In the lab, unstrained MgSe (zincblende, F-43m) shows a band gap of 4.0 eV. According to AM05, NiAs-type MgSe (P6_3/mmc) (under biaxial strain of +1.5% in the (0001) plane) has a theoretical lowest direct bandgap of 2.129 eV. At the r2SCAN level, CrLiNaO4 (I-4) shows a theoretical lowest direct bandgap of 3.198 eV. According to HSE12s+SOC, Ge8SSe3Te4 (R-3m) has a theoretical lowest direct bandgap of 0.320 eV. According to HISS, a (110) slab of Li2NaAsO4 (Pmn2_1) (d_slab = 8.4 Å) has a theoretical lowest direct bandgap of 6.643 eV. At the HSE06 level, Pb2MgS3 (Immm) shows a theoretical lowest direct bandgap of 1.878 eV. According to HSE06, TlScSe2 (R-3m) has a theoretical lowest direct bandgap of 2.015 eV. According to ωB97X, KRbN6 (I422) has a theoretical lowest direct bandgap of 10.18 eV. According to vdW-DF-C09, GaAlSe2 (I4/mcm) has a theoretical lowest direct bandgap of 0.277 eV. At the HSEsol level, MgIn2HfO6 (R3) shows a theoretical lowest direct bandgap of 4.161 eV. Measurements on ZnS (zincblende, F-43m) find a band gap of 3.8 eV (direct). According to evGW@r2SCAN, 9R-ZnS (R3m) has a theoretical lowest direct bandgap of 4.090 eV. At the B3PW91 level, ZnHg2BeTe4 (R3m) (under biaxial strain of +2.4% in the (10-10) plane) shows a theoretical lowest direct bandgap of 0.839 eV. When Zn0.40Cd0.60Te (alloy, F-43m) is measured, the band gap is 1.84 eV (film, 4.5 K, exciton photoluminescence plus binding energy). At the GLLB-SC level, Cd3Zn2Te5 (Cm) (+1.6% biaxial strain in the (100) plane) shows a theoretical lowest direct bandgap of 1.327 eV. As measured, BN (hexagonal (layered), P63/mmc) has a smallest direct gap of 6.42 eV (film, 300 K, photocurrent excitation spectroscopy). At the DD-r2SCANH level, BN (P-6m2) (uniaxially strained by +3% along [1-100], zero transverse strain) shows a theoretical lowest direct bandgap of 6.714 eV. Experiment gives unstrained BeTe (F-43m) a smallest direct gap of 4.2 eV. At the N12-SX level, B3 BeTe (under uniaxial strain of +0.75% in the [001] direction) shows a theoretical lowest direct bandgap of 4.407 eV. According to evGW0@r2SCAN, AlSc2Y2N5 (R3m) has a theoretical lowest direct bandgap of 1.821 eV. According to rev-vdW-DF2, TaTlNa2Se4 (I-42m) has a theoretical lowest direct bandgap of 1.696 eV. According to HSE06, ScRb2SbSe4 (P2/m) has a theoretical lowest direct bandgap of 1.953 eV. According to HSE06, Ge5SnS5Te (P3m1) (under biaxial strain of -1.2% in the (0001) plane) (remark: doubtful: the k-points may have missed a band edge, or a crossing of bands) has a theoretical lowest direct bandgap of 1.206 eV. At the HSEsol level, C5H12N2S (P2_1/c) (pressure: 1 GPa) shows a theoretical lowest direct bandgap of 5.124 eV and a hole effective mass mh* harmonically averaged over directions of 3.086 m_e. At the r2SCAN+D3(BJ) level, CdMg3SSeTe2 (Cm) (pressure: 3 GPa) shows a theoretical lowest direct bandgap of 2.177 eV. According to HSE06, HfCdCu2Se4 (I-42m) has a theoretical lowest direct bandgap of 2.122 eV. According to EV93, bcc SF6 (Im-3m) (at 4 GPa) has a theoretical lowest direct bandgap of 7.081 eV. At the GW (G0W0 from HSE06) level, SiSn (I-4) (+1.6% biaxial strain in the (001) plane, other dimensions held) shows a theoretical lowest direct bandgap of 1.304 eV. At the r2SCANh level, Al8N2AsP3Sb2 (C2) (on the lattice of Ga8N2AsP3Sb2) shows a theoretical lowest direct bandgap of 1.749 eV and a median ħω of optical transitions of 5.157 eV. At the HSE06 level, PdRaBr6 (R-3m) (at the lattice parameters of RaPdCl6) shows a theoretical lowest direct bandgap of 0.612 eV. According to HSE06, Al3GaAs3Sb (P3m1) (under biaxial strain of +2.4% in the (0001) plane) has a theoretical lowest direct bandgap of 0.730 eV, a strain energy of 13.08 meV atom⁻¹ and a mean in-plane stress σ∥ (positive = tensile) of 3.430 GPa. At the r2SCAN+rVV10 level, Pb3CdSSe3 (Imm2) (+2% uniaxial strain along [100], other dimensions held) shows a theoretical lowest direct bandgap of 1.381 eV. According to optB88-vdW, HfZrPtS6 (Cm) has a theoretical lowest direct bandgap of 1.153 eV. According to SCAN+rVV10, KAs4O6Cl (P6/mmm) has a theoretical lowest direct bandgap of 3.897 eV. Experimentally, BeO (wurtzite, P63mc) at ambient pressure has a band gap of 10.59 eV. At the HSEsol level, BeO (P4_2/mnm) (pressure: 5 GPa) shows a theoretical lowest direct bandgap of 9.200 eV. According to vdW-DF-cx, zinc-blende SiGe has a theoretical lowest direct bandgap of 1.353 eV. At the SOGGA level, scheelite-type WCaO4 shows a theoretical lowest direct bandgap of 4.012 eV.